Simulation summary

We ran DFT-r2SCAN on HfPd6SnH (P4mm) (no spin) and found that its energy of formation is -0.59 eV/atom.
We ran DFT-PBEsol on NaSc2BiO6 (R3) (external pressure of 4 GPa) and found that its lowest optical phonon at the zone centre (negative if imaginary) is 150.6 cm⁻¹.
We ran DFT-PBEsol on BaNi3 (R-3m) (-1.5% biaxial strain in the (0001) plane) and found that its density of states within about 0.2 eV of the Fermi level is 0.878 states/eV per atom, its mean Fermi velocity is 2.844 10⁵ m/s, its energy relative to the unstrained cell is 7.079 meV/atom and its mean in-plane stress, positive in tension is -4.096 GPa.
We ran r²SCAN+rVV10 shifted to the HSE06 gap on H2Se (Pbcm) and found that its onset of direct absorption at 1 per μm is 4.75 eV, its calculated onset above band gap is 0.06 eV, its onset of direct absorption at 10 per μm is 4.99 eV, its direct absorption at 589 nm is 0.00 per μm and its efficiency of an ideal solar cell 0.5 μm thick by direct absorption is 0.0 %.
When KLaGeSe4 (P2_1) is calculated with r²SCAN and r²SCAN+rVV10, the electronic permittivity is 5.34, the ionic permittivity is 5.34, the refractive index is 2.31, the birefringence is 0.321, the reflectance below the gap is 0.157 and the electronic polarisability is 29.1 Å³ per formula unit.
When C19H15OP (P-1) is calculated with r²SCAN+rVV10 shifted to the HSE06 gap, the onset of direct absorption at 1 per μm is 3.26 eV, the calculated onset above band gap is 0.06 eV, the onset of direct absorption at 10 per μm is 3.34 eV, the direct absorption at 589 nm is 0.00 per μm and the efficiency of an ideal solar cell 0.5 μm thick by direct absorption is 1.8 %.
When In2AgZn (Pm) is calculated with DFT (LDA), the volume is 19.6 Å³/atom.
We ran r²SCAN+rVV10 on cubic PbS (110)/cubic CdS (110), fit 2 and found that its work of separation is 0.900 J/m², its shortest distance across is 2.57 Å and its interface dipole is -0.706 eV.
We ran r²SCAN + SOC on YInSe2 (R-3m) (remark: The undoped crystal's own electrons and holes change the coefficient by 10 μV/K or more up to 10¹⁸ per cm³ at 900 K, and the second set's often at heavier doping and lower temperature too. Those values hang on the gap, and on giving electrons and holes the same relaxation time. r2SCAN usually makes a gap too narrow. HSE06 gives these bands a gap of 1.15 eV) and found that its undoped carriers of each sign (600 K) is 1.3e+16 per cm³ and its undoped carriers of each sign (900 K) is 4.1e+17 per cm³.
We ran DFT-r2SCAN on CaRhAuSi2 (I-4m2) and found that its states at the Fermi level per eV per atom of its element (Ca 3d) is 0.39, its states at the Fermi level per eV per atom of its element (Rh 4d) is 1.00, its states at the Fermi level per eV per atom of its element (Au 5d) is 0.21 and its states at the Fermi level per eV per atom of its element (Si 3p) is 0.45.
We ran DFT-r2SCAN on Y12Cu6Sn (Im-3) and found that its electrons outside the atoms per formula unit is 1.18.
When MgZnO2 (P3m1) is calculated with PBEsol+D3, the calculated smallest direct gap is 1.859 eV. Experimentally, MgZnO2 (alloy, P63mc) has a band gap of 4.5 eV (film).